Computed values

CaCu3Ga2Nb2O12 (space group Pn-3) / r²SCAN / magnetic moment: 0.0 μB per atom
Cd3Mg3Se2Te4 (space group Cm) / HSE12s / calculated band gap: 2.3 eV
TlCaYCl6 (space group P-31c) / r2SCAN+rVV10 / formation energy: -2.4 eV per atom
W4Mo5 (space group I4/mmm) / r²SCAN / colour CIELAB (L*): 80 / colour CIELAB (a*): 1 / colour CIELAB (b*): 0.00 / colour CIELAB (C*): 1
PtSeS on MoTeSe / r2SCAN+rVV10 / binding energy: 16.20 meV/Å² / spacing: 3.366 Å / interface dipole: 0.093 eV
MgAl2VO6 (space group P1) / r2SCAN+U / switching barrier upper bound: 242 meV/atom
YScTe (space group P4/nmm) / r2SCAN+rVV10 / nearest neighbours (Sc–Sc): 2.99 Å / nearest neighbours (Sc–Te): 3.03 Å / nearest neighbours (Y–Te): 3.11 Å
magnesium boron nitride (space group P4/mmm), C_B center, site fraction 1/8 / PET-OMat-S (machine-learned potential) / substitution energy: 2.2 eV
Sc6NiSn2 (space group P-62m) / r²SCAN / magnetisation: 0.23 T / spin polarisation at Fermi level: 42 %
Mg2PCl (space group I-42d), (110) facet / r²SCAN / surface energy: 0.6 J/m²
NH4ZnBP2O8 (space group P-1) / HSE06 / calculated least direct gap: 7.02 eV / calculated band gap with spin-orbit coupling: 6.97 eV
BaAgSb (space group P6_3/mmc) / r²SCAN / density: 6.385 g/cm³ / mean distance to the nearest neighbour: 3.087 Å / lattice constant a: 4.861 Å / lattice constant c: 9.326 Å / mean distance from the Ba site to its 14 nearest neighbours: 3.794 Å; vs expt.: a = 4.837, c = 9.177 Å (diffraction)